Calculated properties

DFT-r2SCAN gives MoN2 (P63/mmc) a V/N of 9 Å^3/atom. DFT-r2SCAN gives Sc₅NS₄ (I4/m) a modulus of the sulfur nuclear quadrupole coupling e²Qq/h of 1.95 MHz and a highest ν_NQR(S) of 1.02 MHz. DFT-HSE06 gives SrCrPu₂N₄ (strontium chromium plutonium nitride) (Cmcm) a computed spin-resolved band gap (one channel) of 2.76 eV. r2SCAN+rVV10 predicts that RbPbTmCl6 (P312) (remark: 4f levels left out) has an energy above the ground-state hull of 42 meV per atom, a density ρ of 3.74 g/cm^3 and a formation energy per atom including spin-orbit coupling of -2.164 eV per atom. DFT-r2SCAN predicts that PbBiCu4FeS6 (Pmc21) has a largest sphere-integrated spin magnetisation of 3.25 μ_B and a min E(other magnetic orders) − min E(altermagnetic orders) of -161 meV per magnetic atom. DFT-r2SCAN gives K₃CaIrO₆ (potassium calcium iridium oxide) (R3̄c) a m(Ir) of 0.76 μ_B and a m(O) of 0.12 μ_B. HSE06+D3(BJ) predicts that TaPtS₃Se (P3m1) has a ΔHf of -0.5 eV per atom. r2SCAN+rVV10 predicts that antimony(0001) (R3̄m) on top of bismuth oxyselenide (103) (I4/mmm) (remark: this method failed a lab check: work of separation) has a work of separation of 0.432 J/m². r2SCAN with spin–orbit coupling gives chalcopyrite In₀.₅Al₀.₅As (I4̄2d) a thermopower S (undoped, T = 900 K) of -482 μV K⁻¹. HISS gives Sc6WO12 (R-3) (on the lattice of Ti6WO12) a computed Eg^dir of 5.738 eV. DFT-r2SCAN gives TbCo₃B₂ (terbium cobalt boride) (P6/mmm) a 5d orbital population per Tb atom (occupied states) of 2.3, an occupied Tb 5d band center relative to the Fermi level of -2.89 eV, a 3d orbital population per Co atom (occupied states) of 7.8, an occupied Co 3d band center relative to the Fermi level of -2.13 eV, a 2p orbital population per B atom (occupied states) of 2.6 and an occupied B 2p band center relative to the Fermi level of -3.89 eV. HSE06+D3(BJ) predicts that LaCuGeI (R3̄m) has a computed energy band gap of 0.0 eV. r2SCAN with spin–orbit coupling gives NaLi3Si6 (Pnma) (remark: The undoped crystal's own electrons and holes change the coefficient by 10 μV/K or more up to 10¹⁸ per cm³ at 300 K, up to 10¹⁹ at 600 K and up to 10²⁰ at 900 K, and the second set's often at heavier doping and lower temperature too. Those values hang on the gap, and on giving electrons and holes the same relaxation time. r2SCAN usually makes a gap too narrow. HSE06 gives these bands a gap of 0.47 eV) an undoped electrical conductivity over relaxation time along the a axis at 300 K of 0.020 ×10¹⁸ per Ω m s, an undoped electrical conductivity over relaxation time along the a axis at 600 K of 0.59 ×10¹⁸ per Ω m s, an undoped electrical conductivity over relaxation time along the a axis at 900 K of 2.1 ×10¹⁸ per Ω m s, an undoped electrical conductivity over relaxation time along the b axis at 300 K of 0.012 ×10¹⁸ per Ω m s, an undoped electrical conductivity over relaxation time along the b axis at 600 K of 0.44 ×10¹⁸ per Ω m s and an undoped electrical conductivity over relaxation time along the b axis at 900 K of 1.9 ×10¹⁸ per Ω m s. DFT-HSE06 predicts that layered antiperovskite Li₇O₂Br₃ has a computed energy band gap of 6.0 eV. r2SCAN+rVV10 with HSE06 band edges gives sulfur on the cadmium site in Cd₃SeS₂ (Fdd2) (Wyckoff site 16b, x = 0.01, y = 0.08, z = 0.5, growth conditions minimizing the defect formation energy) a formation energy at the VBM for charge state +2 of 1.39 eV, a formation energy at the VBM for charge state +1 of 1.62 eV, a formation energy at the VBM for charge state 0 of 2.15 eV, a formation energy at the VBM for charge state -1 of 3.62 eV and a formation energy at the VBM for charge state -2 of 5.37 eV. DFT-r2SCAN predicts that SrZnP (strontium zinc phosphide) (Pnma) has a density ρ of 4.17 g/cm^3. r2SCAN with HSE06 band edges gives a nitrogen dopant on an oxygen site in BaSn₂O₃ (barium tin oxide) (C2/c) (Wyckoff 4e, fractional coordinates (0, 0.63, 0.25), defect formation energy minimized over allowed chemical potentials) (remark: further charges may be stable) a formation energy at the VBM for charge state -1 of 2.63 eV. r2SCAN+rVV10 gives La4CSe2S (P2/m) a modulus of rigidity (G) of 45.8 GPa, an elastic modulus (E) of 116 GPa, a transverse contraction ratio of 0.27, a density ρ of 6.12 g/cm^3, an incompressibility K of 82.6 GPa and an A^U of 1.1. r2SCAN+U predicts that MnAl₄Cr₃O₁₂ (manganese aluminum chromium oxide) (P1̄) has a V/N of 9 Å^3/atom. DFT-r2SCAN gives Mn₂Si₃O₈ (P4̄) a bulk modulus B0 of 54 GPa. isotropic Eliashberg theory in r2SCAN predicts that intermetallic Mo₂Tc (P3̄m1) has an isotropic Eliashberg Tc of 22.7 K. DFT-r2SCAN predicts that Na₂PdTeO₆ (P3̄1c) has a mean Bader charge on sodium atoms of 0.89 e, a mean Bader charge on palladium atoms of 1.48 e, a mean Bader charge on tellurium atoms of 3.36 e and a mean Bader charge on oxygen atoms of -1.10 e. r2SCAN+U gives Sr₂FeNpO₆ (strontium iron neptunium oxide) (P2₁/c) a bulk modulus B0 of 122 GPa. DFT-r2SCAN predicts that LaPd2Sb (R-3m) has a modulus of the palladium nuclear quadrupole coupling e²Qq/h of 196 MHz, a highest ν_NQR(Pd) of 58.9 MHz, a principal component of the electric field gradient at the antimony site of -10.4 ×10²¹ V/m², an asymmetry parameter η of the Sb EFG tensor of 0.00, a modulus of the antimony nuclear quadrupole coupling e²Qq/h of 137 MHz and a highest ν_NQR(Sb) of 41.1 MHz. r2SCAN+rVV10 gives La₈AsP₃S₄ (R3̄m) a V/N of 27 Å^3/atom. r2SCAN with HSE06 band edges predicts that a lithium self-interstitial in Li₃SmSb₂ (lithium samarium antimonide) (P3̄m1) (growth conditions giving the lowest defect formation energy) has a formation energy at the VBM for charge state +1 of 0.54 eV and a formation energy at the VBM for charge state 0 of 0.61 eV. r2SCAN+rVV10 gives SnGe₂O₅ (P3̄) a V/N of 13 Å^3/atom. r2SCAN+rVV10 with HSE06 band edges gives the magnesium titanate (101̄4) (R3̄)/bismuth orthosilicate (110) (I4̄3d) interface a valence band lineup (MgTiO₃ measured from Bi₄Si₃O₁₂) of -1.13 eV. DFT-HSE06 gives HoFe₂B₂ (holmium iron boride) (I4/mmm) a magnetization M of 1.3 Bohr magnetons per atom. DFT-PBEsol gives CaFeIrGe₂ (calcium iron iridium germanide) (I4̄m2) (biaxially strained by -0.75% in the (100) plane) a V/N of 17 Å^3/atom. DFT-r2SCAN gives B2 TiCo (Pm-3m) (at 600 K) (remark: metallic, and in good metals electrons carry most of the heat; the lattice part leaves out scattering by electrons, so may be too high) a lattice thermal conductivity (kL) of 26 W/(m·K), a kL (no isotope scattering) of 28 W/(m·K), a lattice thermal conductivity at a grain size of 100 nm of 21 W/(m·K), a lattice thermal diffusivity of 8.7 mm²/s, a volumetric specific heat at constant volume of 3.04 MJ/(m³ K) and an anharmonic phonon linewidth as a percentage of phonon frequency (weighted by heat capacity) of 0.49. DFT-HSE06 gives EuMn₇O₁₂ (europium manganese oxide) (Im3̄) a max. abs. magnetic moment per Eu atom (within atomic spheres) of 6.22 μ_B and a max. abs. magnetic moment per Mn atom (within atomic spheres) of 3.48 μ_B. Experimentally, EuMn7O12 (monoclinic quadruple perovskite I2/m, C2/m) has an ordered moment of 3.11 μB (for Mn, 1.5 K, neutron powder diffraction).